First-principles data

crystal	space group	measured	theory	remark	ΔH_f [eV/atom]
orthorhombic Rb₂ZnH₄	Pnma, No. 62	-	r2SCAN	-	-0.33
orthorhombic Cu₂SiTe₂Se	Imm2, No. 44	-	r2SCAN+rVV10	-	-0.14
monoclinic Tl₂PmSmSe₄	P2/m, No. 10	-	r2SCAN+rVV10	-	-1.60
tetragonal NiIn₆	P4/mmm, No. 123	-	SevenNet-0 (machine-learned potential)	-	-0.05
monoclinic NaH₂AsO₄·H₂O	P2₁/m, No. 11	-	r2SCAN+rVV10	-	-1.36
Sc4GaC2Pb	P-6m2	-	BEEF-vdW	-	-0.60
Ni2CuAl	P2/m	Ni2CuAl (alloy, Pm-3m): formation enthalpy -155.6 kJ/mol (high-temperature direct reaction calorimetry)	LDA	doubtful: it includes the strain energy of another functional's geometry	-0.28
monoclinic Au₇Zn₅	C2/m, No. 12	-	r2SCAN	-	-0.17
Ag2Ga4As2Se3S	C2	-	WC	doubtful: it includes the strain energy of another functional's geometry	-0.37
monoclinic Cs₂ThIBr₅	Cm, No. 8	-	r2SCAN	-	-2.15
trigonal LiLuSTe	P3m1, No. 156	-	LDA	doubtful: it includes the strain energy of another functional's geometry	-1.54
tetragonal CsRbNpO₄	I4mm, No. 107	-	r2SCAN	-	-2.70